Calculated properties

1. cubic lithium hydride (space group Fm-3m), (110) surface, 4.2 Å slab: HSE03 computed band gap E$_{g}$ 3.3 eV
2. tetragonal ordered Sc$_{0.25}$Ga$_{0.25}$Al$_{0.5}$N (space group P-42m): GGA-PBE computed band gap E$_{g}$ 2.9 eV
3. normal spinel Mg2TiO4 (space group Fd-3m): PBE0 computed band gap E$_{g}$ 7.2 eV
4. trigonal MoSSe (space group P-3m1): PBE+D3(BJ) computed band gap E$_{g}$ 0.6 eV; vs expt.: MoSSe (Janus 1H monolayer, P3m1): optical gap = 1.75 eV (monolayer, 77 K, photoluminescence)
5. ZnSiN2 (space group P3m1), at 4.5 GPa: LDA (VWN) computed band gap E$_{g}$ 1.0 eV
6. rock-salt barium telluride: GGA-PBEsol computed band gap E$_{g}$ 1.4 eV
7. monoclinic KLaC$_{2}$O$_{6}$ (space group Cm), under biaxial strain of +3% in the (001) plane: GGA-PBE computed band gap E$_{g}$ 4.0 eV
8. rhombohedral PbCd$_{2}$Br$_{6}$ (space group R-3m): r2SCAN+rVV10 computed band gap E$_{g}$ 2.8 eV
9. rhombohedral Ca$_{2}$CuO$_{2}$Cl (space group R-3m): HSE computed band gap E$_{g}$ 4.2 eV
10. cubic lithium barium fluoride (space group Pm-3m): HSE computed band gap E$_{g}$ 8.8 eV; vs expt.: band gap = 9.8 eV
11. orthorhombic SrMoO$_{2}$N (space group Pmma): r²SCAN computed band gap E$_{g}$ 0.0 eV
12. K3Sb (space group P63/mmc): HSE06@PBE computed band gap E$_{g}$ 0.9 eV; vs expt.: band gap = 1.1 eV (hexagonal, Na3As type, n-type)
13. cubic K$_{3}$TlF$_{4}$ (space group Pm-3m): HSE computed band gap E$_{g}$ 4.7 eV
14. tetragonal K$_{3}$Ga$_{4}$Al$_{5}$ (space group I-4m2): r²SCAN computed band gap E$_{g}$ 0.1 eV
15. hexagonal lanthanum scandate (space group P-6m2): GGA-PBE computed band gap E$_{g}$ 1.3 eV; vs expt.: LaScO3 (Pnma): band gap = 6.0 eV (onset of optical conductivity)
16. rhombohedral sodium thioantimonite (space group R3m): HSE computed band gap E$_{g}$ 1.2 eV
17. tetragonal CdGa$_{2}$GeN$_{4}$ (space group I-4): r2SCANh computed band gap E$_{g}$ 2.0 eV
18. zinc-blende indium phosphide (space group F-43m), under an applied pressure of 6 GPa: rSCAN computed band gap E$_{g}$ 1.5 eV; vs expt.: InP (sphalerite, F-43m) at ambient pressure: band gap = 1.35 eV (at Γ)
19. BaPt (space group P63/mmc): r²SCAN computed band gap E$_{g}$ 0.0 eV
20. hexagonal ordered Sr$_{0.5}$Ca$_{0.5}$AgP (space group P6$_{3}$/mmc): HSE computed band gap E$_{g}$ 0.6 eV
21. tetragonal Na$_{2}$La$_{2}$Ti$_{3}$O$_{10}$ (space group I4/mmm): HSE computed band gap E$_{g}$ 3.7 eV; vs expt.: band gap = 3.5 eV (powder)
22. rhombohedral Ti$_{5}$OsSb (space group R3m): r²SCAN computed band gap E$_{g}$ 0.0 eV
23. trigonal ordered Hg$_{0.5}$Zn$_{0.5}$S (space group P3m1): GGA-PBEsol computed band gap E$_{g}$ 0.4 eV
24. rhombohedral Ti$_{2}$VB$_{6}$ (space group R-3m): GGA-PBEsol computed band gap E$_{g}$ 0.0 eV
25. tetragonal YAgTe$_{2}$ (space group P-42$_{1}$m): r²SCAN computed band gap E$_{g}$ 1.1 eV
26. hexagonal diamond Si (space group P63/mmc): PBE0@PBE computed band gap E$_{g}$ 1.6 eV; vs expt.: band gap = 1.2 eV (4-layer polytype, optical transmission)
27. K2Pt3Se4 (space group Fmmm): HSE computed band gap E$_{g}$ 1.6 eV
28. alpha-germanium telluride, (0001) in-plane biaxial strain of +1.5%, no out-of-plane cell relaxation: r²SCAN computed band gap E$_{g}$ 0.7 eV; vs expt.: unstrained GeTe (R3m): optical gap = 0.5 eV
29. tetragonal ordered Cd$_{0.5}$Hg$_{0.5}$S (space group P-4m2): HSEsol computed band gap E$_{g}$ 1.1 eV
30. rhombohedral Cs$_{3}$AcF$_{6}$ (space group R-3): HSE computed band gap E$_{g}$ 7.3 eV
31. CaPb3Se4 (space group Pm-3m): r2SCAN+rVV10 computed band gap E$_{g}$ 0.6 eV
32. tetragonal rubidium tetrafluoroaluminate (space group P4/mmm): r²SCAN computed band gap E$_{g}$ 6.6 eV